{"compound": "ZnCdCs2F6", "space_group": "#225", "method": "PET-MAD-S 1.6 (machine-learned potential)", "shear modulus (Hill average) [GPa]": 30.74, "Young's modulus (Hill average) [GPa]": 80.30, "elastic constant C11 [GPa]": 105.9, "elastic constant C12 [GPa]": 50.55, "elastic constant C44 [GPa]": 32.99, "Poisson's ratio (Hill average)": 0.306}
{"compound": "ordered Zn0.5Cd0.5Se", "space_group": "#160", "system": "SL with (m, n) = (1, 1)", "method": "PET-MAD-S 1.6 (machine-learned potential)", "shear modulus (Hill average) [GPa]": 20.11, "Young's modulus (Hill average) [GPa]": 53.55, "Poisson's ratio (Hill average)": 0.331, "longitudinal speed of sound in a polycrystal [km/s]": 3.833, "transverse speed of sound in a polycrystal [km/s]": 1.925, "elastic Debye temperature [K]": 217.8}
{"compound": "AuCuY2", "space_group": "#225", "method": "PET-OMAD-S (machine-learned potential)", "shear modulus (Hill average) [GPa]": 32.34, "Young's modulus (Hill average) [GPa]": 85.84, "elastic constant C11 [GPa]": 119.2, "elastic constant C12 [GPa]": 64.56, "elastic constant C44 [GPa]": 36.18, "Poisson's ratio (Hill average)": 0.327}
{"compound": "Mg2Na2PAs", "space_group": "#99", "method": "PET-OMAD-S (machine-learned potential)", "shear modulus (Hill average) [GPa]": 20.34, "Young's modulus (Hill average) [GPa]": 51.20, "elastic constant C11 [GPa]": 77.32, "elastic constant C12 [GPa]": 9.16, "elastic constant C13 [GPa]": 19.97, "elastic constant C33 [GPa]": 65.62}
{"compound": "Hg3CdSTe3", "space_group": "#38", "method": "PBEsol", "shear modulus (Hill average) [GPa]": 13.60, "Young's modulus (Hill average) [GPa]": 37.05, "Poisson's ratio (Hill average)": 0.362, "longitudinal speed of sound in a polycrystal [km/s]": 2.928, "transverse speed of sound in a polycrystal [km/s]": 1.362, "elastic Debye temperature [K]": 143.9}
{"compound": "HfCuInS3", "space_group": "#11", "method": "PET-OMat-S (machine-learned potential)", "shear modulus (Hill average) [GPa]": 20.28, "Young's modulus (Hill average) [GPa]": 51.70, "highest zone-centre vibration of the computed cell [cm⁻¹]": 321.4, "Poisson's ratio (Hill average)": 0.275, "longitudinal speed of sound in a polycrystal [km/s]": 3.405, "transverse speed of sound in a polycrystal [km/s]": 1.898}
{"compound": "BiInKH", "space_group": "#156", "method": "PET-OMat-S (machine-learned potential)", "shear modulus (Hill average) [GPa]": 14.75, "Young's modulus (Hill average) [GPa]": 35.55, "elastic constant C11 [GPa]": 53.39, "elastic constant C12 [GPa]": 15.41, "elastic constant C13 [GPa]": 3.78, "elastic constant C33 [GPa]": 35.17}
{"compound": "wolframite-type MoFeO4", "method": "PET-OMat-S (machine-learned potential)", "shear modulus (Hill average) [GPa]": 38.69, "Young's modulus (Hill average) [GPa]": 104.8, "Poisson's ratio (Hill average)": 0.355, "longitudinal speed of sound in a polycrystal [km/s]": 5.766, "transverse speed of sound in a polycrystal [km/s]": 2.736, "elastic Debye temperature [K]": 405.4}
{"compound": "PbSnCdCa4", "space_group": "#160", "system": "SL with (m, n) = (1, 1)", "method": "MACE-MPA-0 (machine-learned potential)", "shear modulus (Hill average) [GPa]": 20.13, "Young's modulus (Hill average) [GPa]": 49.56, "highest zone-centre vibration of the computed cell [cm⁻¹]": 157.6, "Poisson's ratio (Hill average)": 0.231, "longitudinal speed of sound in a polycrystal [km/s]": 3.598, "transverse speed of sound in a polycrystal [km/s]": 2.128}
{"compound": "AlZnPd2", "space_group": "#123", "method": "PET-OMat-S (machine-learned potential)", "shear modulus (Hill average) [GPa]": 28.84, "Young's modulus (Hill average) [GPa]": 80.95, "elastic constant C11 [GPa]": 152.5, "elastic constant C12 [GPa]": 138.8, "elastic constant C13 [GPa]": 135.4, "elastic constant C33 [GPa]": 141.6}
{"compound": "Al2Ca2S5", "space_group": "#164", "method": "PET-MAD-S 1.6+D3(BJ) (machine-learned potential)", "shear modulus (Hill average) [GPa]": 25.40, "Young's modulus (Hill average) [GPa]": 64.17, "elastic constant C11 [GPa]": 101.5, "elastic constant C12 [GPa]": 38.40, "elastic constant C13 [GPa]": 21.54, "elastic constant C33 [GPa]": 60.28}
{"compound": "ZnCuO2", "space_group": "#156", "method": "SevenNet-l3i5 (machine-learned potential)", "shear modulus (Hill average) [GPa]": 14.93, "Young's modulus (Hill average) [GPa]": 42.83, "elastic constant C11 [GPa]": 155.1, "elastic constant C12 [GPa]": 132.6, "elastic constant C13 [GPa]": 89.42, "elastic constant C33 [GPa]": 108.2}
{"compound": "SrCo2Ga2", "space_group": "I4/mmm", "method": "HSE06", "shear modulus (Hill average) [GPa]": 44.66, "Young's modulus (Hill average) [GPa]": 106.7, "elastic constant C11 [GPa]": 199.6, "elastic constant C12 [GPa]": 12.40, "elastic constant C13 [GPa]": 27.66, "elastic constant C33 [GPa]": 59.49}
{"compound": "Sn4GeS4Se6", "space_group": "#156", "method": "rVV10", "shear modulus (Hill average) [GPa]": 16.90, "Young's modulus (Hill average) [GPa]": 43.86, "elastic constant C11 [GPa]": 97.17, "elastic constant C12 [GPa]": 33.93, "elastic constant C13 [GPa]": 20.22, "elastic constant C33 [GPa]": 33.28}
{"compound": "Sn2Cd3Te5", "space_group": "#12", "method": "PET-OMAD-S (machine-learned potential)", "shear modulus (Hill average) [GPa]": 22.43, "Young's modulus (Hill average) [GPa]": 58.52, "Poisson's ratio (Hill average)": 0.304, "longitudinal speed of sound in a polycrystal [km/s]": 3.350, "transverse speed of sound in a polycrystal [km/s]": 1.776, "elastic Debye temperature [K]": 193.9}
{"compound": "Al3PtLa", "space_group": "#107", "method": "PET-OMAD-S (machine-learned potential)", "shear modulus (Hill average) [GPa]": 36.29, "Young's modulus (Hill average) [GPa]": 95.78, "elastic constant C11 [GPa]": 122.2, "elastic constant C12 [GPa]": 61.18, "elastic constant C13 [GPa]": 72.56, "elastic constant C33 [GPa]": 146.2}
{"compound": "Zr3N4", "space_group": "Pnma", "method": "MACE-MPA-0 (machine-learned potential)", "shear modulus (Hill average) [GPa]": 79.82, "Young's modulus (Hill average) [GPa]": 209.2, "Poisson's ratio (Hill average)": 0.310, "longitudinal speed of sound in a polycrystal [km/s]": 6.862, "transverse speed of sound in a polycrystal [km/s]": 3.597, "elastic Debye temperature [K]": 513.7, "experiment": "Zr3N4 (Pnma): Young's modulus 171.5 GPa (film, mean of five paired hardness and modulus readings)"}
{"compound": "Ga4Ir3Ni", "space_group": "#229", "method": "PET-OMat-S (machine-learned potential)", "shear modulus (Hill average) [GPa]": 30.74, "Young's modulus (Hill average) [GPa]": 87.61, "elastic constant C11 [GPa]": 204.8, "elastic constant C12 [GPa]": 189.3, "elastic constant C44 [GPa]": 69.54, "Poisson's ratio (Hill average)": 0.425}
{"compound": "InAu2PdAg", "space_group": "#156", "method": "PET-OMat-S (machine-learned potential)", "shear modulus (Hill average) [GPa]": 11.29, "Young's modulus (Hill average) [GPa]": 32.61, "elastic constant C11 [GPa]": 116.0, "elastic constant C12 [GPa]": 94.77, "elastic constant C13 [GPa]": 70.16, "elastic constant C33 [GPa]": 167.8}
{"compound": "AgTi", "space_group": "#123", "method": "EAM (force field)", "shear modulus (Hill average) [GPa]": 29.47, "Young's modulus (Hill average) [GPa]": 81.37, "elastic constant C11 [GPa]": 189.2, "elastic constant C12 [GPa]": 66.05, "elastic constant C13 [GPa]": 96.34, "elastic constant C33 [GPa]": 131.2}
{"compound": "Ga2CuAuTe2Se2", "space_group": "#5", "method": "PBEsol", "shear modulus (Hill average) [GPa]": 21.77, "Young's modulus (Hill average) [GPa]": 58.32, "highest zone-centre vibration of the computed cell [cm⁻¹]": 233.6, "energy of mixing from AuCuGa2Te4 and AuCuGa2Se4 in the I-42m structure [meV/atom]": 9.282, "Poisson's ratio (Hill average)": 0.340, "longitudinal speed of sound in a polycrystal [km/s]": 3.670}
{"compound": "CaLa2AlO", "space_group": "P4/mmm", "method": "SevenNet-0 (machine-learned potential)", "shear modulus (Hill average) [GPa]": 25.81, "Young's modulus (Hill average) [GPa]": 68.08, "elastic constant C11 [GPa]": 108.4, "elastic constant C12 [GPa]": 49.91, "elastic constant C13 [GPa]": 41.72, "elastic constant C33 [GPa]": 85.64}
{"compound": "H5NBr2", "space_group": "#44", "method": "vdW-DF3-opt1", "shear modulus (Hill average) [GPa]": 5.21, "Young's modulus (Hill average) [GPa]": 14.03, "Poisson's ratio (Hill average)": 0.347}
{"compound": "Al3N2As", "space_group": "#186", "method": "PET-OMAD-S (machine-learned potential)", "shear modulus (Hill average) [GPa]": 49.64, "Young's modulus (Hill average) [GPa]": 131.4, "elastic constant C11 [GPa]": 175.5, "elastic constant C12 [GPa]": 92.35, "elastic constant C13 [GPa]": 86.16, "elastic constant C33 [GPa]": 248.0}
{"compound": "A15 SnMo3", "space_group": "#223", "method": "PET-OMAD-S (machine-learned potential)", "shear modulus (Hill average) [GPa]": 113.3, "Young's modulus (Hill average) [GPa]": 290.8, "elastic constant C11 [GPa]": 430.5, "elastic constant C12 [GPa]": 120.2, "elastic constant C44 [GPa]": 91.58, "highest zone-centre vibration of the computed cell [cm⁻¹]": 250.4}
{"compound": "In3CuAs2S2", "space_group": "#115", "method": "PBEsol", "shear modulus (Hill average) [GPa]": 24.73, "Young's modulus (Hill average) [GPa]": 65.80, "elastic constant C11 [GPa]": 110.3, "elastic constant C12 [GPa]": 34.41, "elastic constant C13 [GPa]": 53.75, "elastic constant C33 [GPa]": 79.61}
{"compound": "K2PF5", "space_group": "#107", "method": "PBEsol", "shear modulus (Hill average) [GPa]": 9.17, "Young's modulus (Hill average) [GPa]": 23.84, "elastic constant C11 [GPa]": 33.76, "elastic constant C12 [GPa]": 11.14, "elastic constant C13 [GPa]": 13.68}
{"compound": "CuCdGaS3", "space_group": "Cc", "system": "P1 order with 71% unlike pairs", "method": "SevenNet-0 (machine-learned potential)", "shear modulus (Hill average) [GPa]": 21.66, "Young's modulus (Hill average) [GPa]": 58.16, "highest zone-centre vibration of the computed cell [cm⁻¹]": 333.8, "energy relative to the Cm order [meV/atom]": 1.327, "Poisson's ratio (Hill average)": 0.343, "longitudinal speed of sound in a polycrystal [km/s]": 4.516}
{"compound": "AlB2-type TiB2", "space_group": "#191", "method": "PET-OMat-S (machine-learned potential)", "shear modulus (Hill average) [GPa]": 247.1, "Young's modulus (Hill average) [GPa]": 556.4, "elastic constant C11 [GPa]": 631.6, "elastic constant C12 [GPa]": 76.53, "elastic constant C13 [GPa]": 98.97, "elastic constant C33 [GPa]": 442.1, "experiment": "shear modulus 241 GPa (ceramic, ultrasonic velocity), Young's modulus 529 GPa (ceramic), C11 654.4 GPa (single crystal, 300 K), C12 48.98 GPa (single crystal, 300 K), C13 93 GPa (single crystal, dynamic resonance), C33 462 GPa (hexagonal)"}
{"compound": "PdCo3", "space_group": "#59", "method": "PET-OMat-S (machine-learned potential)", "shear modulus (Hill average) [GPa]": 75.00, "Young's modulus (Hill average) [GPa]": 192.4, "Poisson's ratio (Hill average)": 0.283, "longitudinal speed of sound in a polycrystal [km/s]": 5.038, "transverse speed of sound in a polycrystal [km/s]": 2.773, "elastic Debye temperature [K]": 401.3}
{"compound": "GaZnNi4N2", "space_group": "#187", "method": "PET-OMat-S (machine-learned potential)", "shear modulus (Hill average) [GPa]": 49.96, "Young's modulus (Hill average) [GPa]": 135.0, "elastic constant C11 [GPa]": 190.8, "elastic constant C12 [GPa]": 111.0, "elastic constant C13 [GPa]": 131.9, "elastic constant C33 [GPa]": 248.6}
{"compound": "KNaCdSnS4", "space_group": "I-4", "method": "PET-OMAD-S (machine-learned potential)", "shear modulus (Hill average) [GPa]": 9.37, "Young's modulus (Hill average) [GPa]": 25.20, "elastic constant C11 [GPa]": 63.63, "elastic constant C12 [GPa]": 27.94, "elastic constant C13 [GPa]": 17.86, "elastic constant C33 [GPa]": 24.55}